## AlB2-type MgB₂, under biaxial strain of -1.6% in the (11-20) plane
PET-OMat-S (machine-learned potential) results
remark: without LO-TO splitting
maximum zone-center phonon frequency (no LO-TO splitting): 699 cm⁻¹

## InBPSb (P3m1)
PET-MAD-S 1.6 (machine-learned potential) results
remark: without LO-TO splitting
maximum zone-center phonon frequency (no LO-TO splitting): 664 cm⁻¹

## antifluorite Li₂O
PBEsol results
remark: without LO-TO splitting
maximum zone-center phonon frequency (no LO-TO splitting): 539 cm⁻¹
measured: highest zone-centre phonon = 520 cm⁻¹ (antifluorite, powder, Raman spectroscopy)

## In2AlP2As (I-4m2)
PET-OMat-S (machine-learned potential) results
remark: without LO-TO splitting
maximum zone-center phonon frequency (no LO-TO splitting): 386 cm⁻¹

## monoclinic Ga1 In7 Se4 Te4 (Pm, No. 6)
MACE-MPA-0+D3(BJ) (machine-learned potential) results
remark: without LO-TO splitting
maximum zone-center phonon frequency (no LO-TO splitting): 232 cm⁻¹

## defect chalcopyrite CdGa₂Te₄ (I-4, No. 82)
PET-OMAD-S (machine-learned potential) results
remark: without LO-TO splitting
maximum zone-center phonon frequency (no LO-TO splitting): 216 cm⁻¹
measured: highest zone-centre phonon = 234 cm⁻¹ (Raman scattering)

## epsilon-FeSi (P213), at 4 GPa
PBEsol results
remark: without LO-TO splitting
maximum zone-center phonon frequency (no LO-TO splitting): 493 cm⁻¹
measured: FeSi (cubic B20, P213) at ambient pressure: highest zone-centre phonon = 454 cm⁻¹ (single crystal, 4 K, far-infrared reflectivity)

## cubic ZnS, under biaxial strain of +1.2% in the (001) plane
Stillinger-Weber (force field) results
remark: without LO-TO splitting
maximum zone-center phonon frequency (no LO-TO splitting): 471 cm⁻¹
measured: unstrained ZnS (F-43m): highest zone-centre phonon = 277 cm⁻¹ (Raman scattering at room temperature)

## hexagonal Ag1 Al3 (P-6m2, No. 187)
PET-OMAD-S (machine-learned potential) results
remark: without LO-TO splitting
maximum zone-center phonon frequency (no LO-TO splitting): 312 cm⁻¹

## LaP3O9 (C2/c)
r2SCAN results
remark: without LO-TO splitting
maximum zone-center phonon frequency (no LO-TO splitting): 1272 cm⁻¹

## B2 NiAl
LDA results
remark: without LO-TO splitting
maximum zone-center phonon frequency (no LO-TO splitting): 309 cm⁻¹

## cubic Ba2 Nb1 O6 Y1 (Fm-3m, No. 225)
LDA results
remark: without LO-TO splitting
maximum zone-center phonon frequency (no LO-TO splitting): 829 cm⁻¹
measured: highest zone-centre phonon = 806 cm⁻¹ (powder, Raman)